First-principles data

orthorhombic Ba₂InN in Cmcm, #63, (001) facet / r2SCAN+rVV10 / surface energy: 0.5 J/m²
monoclinic TlNbOBr₄ in C2, #5, holes / HSE06 with spin–orbit coupling / Seebeck coefficient at 300 K (doping 1e+18 per cm³): 460 μV/K / Seebeck coefficient at 300 K (doping 1e+19 per cm³): 267 μV/K / Seebeck coefficient at 300 K (doping 1e+20 per cm³): 106 μV/K / Seebeck coefficient at 300 K (doping 1e+21 per cm³): 40 μV/K
MoNi6Sb in Pmm2 / r²SCAN / electrons per atom (filled shells, Mo 4d): 5.4 / band centre from the Fermi level (filled shells, Mo 4d): -3.17 eV / electrons per atom (filled shells, Ni 3d): 8.9 / band centre from the Fermi level (filled shells, Ni 3d): -2.13 eV / electrons per atom (filled shells, Sb 5s): 1.5 / band centre from the Fermi level (filled shells, Sb 5s): -11.33 eV
hexagonal YbZnPb in P6₃mc, #186 / r²SCAN / calculated band gap: 0.0 eV
CuCrO4 in Cmcm / r2SCAN+U+rVV10 / net moment: 0.0 μB per atom
CsMnPuCl6 in P312 / r2SCAN+U+rVV10 / site moments (Mn): 4.50 μB / site moments (Pu): -4.70 μB / site moments (Cl): 0.04 μB
orthorhombic Zr₅Ir₆In in Immm, #71 / r²SCAN / colour CIELAB (L*): 78 / colour CIELAB (a*): 1 / colour CIELAB (b*): 5 / colour CIELAB (C*): 5
monoclinic RbNaMnBr₄ in P2₁/m, #11 / r2SCAN+U+rVV10 / quadrupole coupling size (Na): 1.47 MHz / highest NQR line (Na): 0.734 MHz / field gradient Vzz (Mn): 1.65 ×10²¹ V/m² / field gradient's asymmetry (Mn): 0.80 / quadrupole coupling size (Mn): 13.1 MHz / highest NQR line (Mn): 3.59 MHz
chalcopyrite MgSiP2 in I-42d / r²SCAN / volume: 21 Å³ per atom [experiment: volume = 20.65 Å³/atom (diffraction)]
trigonal K₂AlF₆ in P3̄m1, #164 / r²SCAN / energy of formation: -3.1 eV per atom
tetragonal Ba₂Nb₅O₉ in P4/mmm, #123, +2.25% biaxial strain in the (100) plane / LDA / density of states within about 0.4 eV of the Fermi level: 0.219 states/eV per atom
tetragonal Y₅NS₄ in I4/mmm, #139 / r²SCAN / daylight through a 10 nm film: 73 % / width of hyperbolic range: 0.00 eV / mean interband ε2 from 800 to 2500 nm: 11
Fm-3m NaCl(100) on Cmce Bi2TeO6(010) / r2SCAN+rVV10 with HSE06 band edges / valence offset (film less substrate): -0.790 eV / conduction offset (film less substrate): 2.93 eV
tetragonal AgHg₂AlSe₄ in I4̄2m, #121 / evGW@r2SCAN / calculated band gap: 1.0 eV
monoclinic MnFeF₅ in C2/c, #15 / r2SCAN+U / lowest optical vibration at Γ: 48 cm⁻¹
orthorhombic Sc₂IrAgGa₄ in Amm2, #38, Mössbauer signal from 193Ir nuclei / r²SCAN / isomer shift against Ir metal (Ir): 0.09 mm/s